First-principles data

compound	space group	system	method	remark	volume [Å^3/atom]	observed
Li31MnO8SCl15	P4mm	-	r²SCAN	-	13	-
Ga3AlAs2Sb2	P3m1	-	PBEsol	-	26	-
Na2Mn2SiSe6	C2/m	-	r²SCAN	-	23	-
BaHI	P4/nmm	-	r²SCAN+rVV10	-	28	volume = 28.73 Å³/atom (diffraction)
Cd2Sn2ZnSe5	R3m	-	Hartree-Fock	doubtful: it relaxed to a cell whose proportions differ from the given one's by over 8%	36	-
NiAlO(AsO4)	P-1	-	r²SCAN+U	-	10	-
Pr(SH)2Br	P21/m	-	r²SCAN	-	20	-
CdMgSTe	Pmm2	-0.75% (100) biaxial strain	PBEsol	-	28	-
Ti2NbPd	P4/mmm	-	r²SCAN	-	16	-
RhAs2	P21/c	-	r²SCANh	-	17	-
Sn3GeS4	Pm	-	r²SCAN+rVV10	-	24	-
Ca3InN	Pm-3m	-	r²SCAN	-	24	-
K2AgPuCl8	P2/m	-	r²SCAN+rVV10	-	30	-
Sc3Co2RhPt6	C2/m	-	HISS	doubtful	15	-
CaSn0.75Ru0.25O3	Pnma	random substitutional alloy	r²SCAN	-	12	-
TbMn2O5	Pbam	-	r²SCAN+U	-	11	-
MnPd4Au2	P1	-	r²SCAN	-	16	-
HgNi3XeO8	R-3m	-	r²SCAN+U	-	14	-
BiGaF6	R-3	-	PBEsol	doubtful	15	-
Pb2CdSnS4	P4mm	-	PET-OMat-S (machine-learned potential)	-	25	-
BaTi2SnO6	R3m	-	r²SCAN	-	13	-
GeF2	P4/nmm	-	PBEsol	-	12	GeF2 (P212121): volume = 16.73 Å³/atom (diffraction)
FePd6Pt3	P21/m	-	r²SCAN	-	15	-
Pd2In3	P-3m1	-0.8% biaxial strain in the (0001) plane	r²SCAN	-	20	-
6H-SiC	P63mc	-	MACE-MPA-0 (machine-learned potential)	-	11	volume = 10.36 Å³/atom (6-layer polytype, diffraction)
AuCoS2	P63/mmc	-	PBEsol	-	16	-
CrFe5Al2	I4/mmm	-	PBEsol	-	11	-
Ti3W2MoB4	Amm2	-	r²SCAN	-	11	-
NbNi7As2	I4/mmm	-	r²SCAN	-	13	-
Cs2RbCdGaTe4	P212121	-	HSE06	-	43	-
Be2GeSiN4	I-4	-	r²SCAN	-	9	-
SnZnSe2	P3m1	at 4 GPa	rev-vdW-DF2	-	25	-